Computed values

Task: estimate the DFT-HSE06 result for cubic intermetallic IrBe₄Al [F4̄3m].
Answer: theoretical VBM–CBM gap 1.17 eV

Task: estimate the DFT (LDA) result for rhombohedral nickel tin antimonide (Ni₂SnSb) [R3̄m].
Answer: theoretical VBM–CBM gap 0.00 eV

Task: estimate the DFT-HSE06 result for tetragonal intermetallic Nb₂Pt [I4/mcm] (biaxial ε_∥ = -0.8%, (001) plane).
Answer: theoretical VBM–CBM gap 0.00 eV
Experiment gives unstrained Nb2Pt (P42/mnm) a band gap of 0 eV (a metal, no gap).

Task: estimate the DFT-HSE06 result for Hf2Ta2Al3 [P6/mmm].
Answer: theoretical VBM–CBM gap 0.00 eV

Q: What does GW (G0W0 from r2SCAN) give for tetragonal SrTiO₃ (start: r²SCAN)?
A: The theoretical VBM–CBM gap is 3.64 eV.
Measurements on it find a band gap of 3.25 eV (perovskite, single crystal, 8 K, time-gated photoluminescence).

Task: estimate the r2SCAN+rVV10 result for the (100) surface of orthorhombic Ba1 La1 N1 O1 [Pca2₁] (11.1 Å thick).
Answer: theoretical VBM–CBM gap 0.95 eV

Task: estimate the DFT-HSE06 result for a random alloy of Ca0.75Sr0.25SiO3 [P-1].
Answer: theoretical VBM–CBM gap 6.46 eV

Task: estimate the r2SCAN+rVV10 result for rhombohedral lanthanum yttrium antimonide (La₅Y₃Sb₈) [R3̄m].
Answer: theoretical VBM–CBM gap 0.00 eV

Task: estimate the DFT-HSE06 result for trigonal barium lead nitride (Ba₉Pb₃N₂) [P3̄m1].
Answer: theoretical VBM–CBM gap 0.00 eV

Q: What does GW (G0W0 from r2SCAN) give for tetragonal As1 Ga2 In1 P2 [I4̄m2] (P = 1.5 GPa)?
A: The theoretical VBM–CBM gap is 1.79 eV.

Task: estimate the DFT-HSE06 result for rhombohedral titanium zirconium vanadium carbide (Ti₄ZrV₃C₄) [R3m].
Answer: theoretical VBM–CBM gap 0.00 eV

Task: estimate the DFT-HSE06 result for monoclinic As3 B5 In1 P3 [Cm].
Answer: theoretical VBM–CBM gap 0.00 eV

Task: estimate the PBE0 result for monoclinic Bi1 Ge1 Rb1 S4 [P2₁/c].
Answer: theoretical VBM–CBM gap 3.61 eV
In experiments on Bi1 Ge1 Rb1 S4 (monoclinic), the band gap is 2.23 eV.

Task: estimate the HSE06+D3 result for trigonal strontium zinc phosphide (SrZn₂P₂) [P3̄m1].
Answer: theoretical VBM–CBM gap 1.45 eV
When it is measured, the band gap is 1.7 eV (powder, diffuse reflectance).

Q: What does DFT-HSE06 give for SrBeTh2N4 [Cmcm]?
A: The theoretical VBM–CBM gap is 1.97 eV.

Task: estimate the DFT-HSE06 result for C18H22N2O10 [P-1].
Answer: theoretical VBM–CBM gap 3.19 eV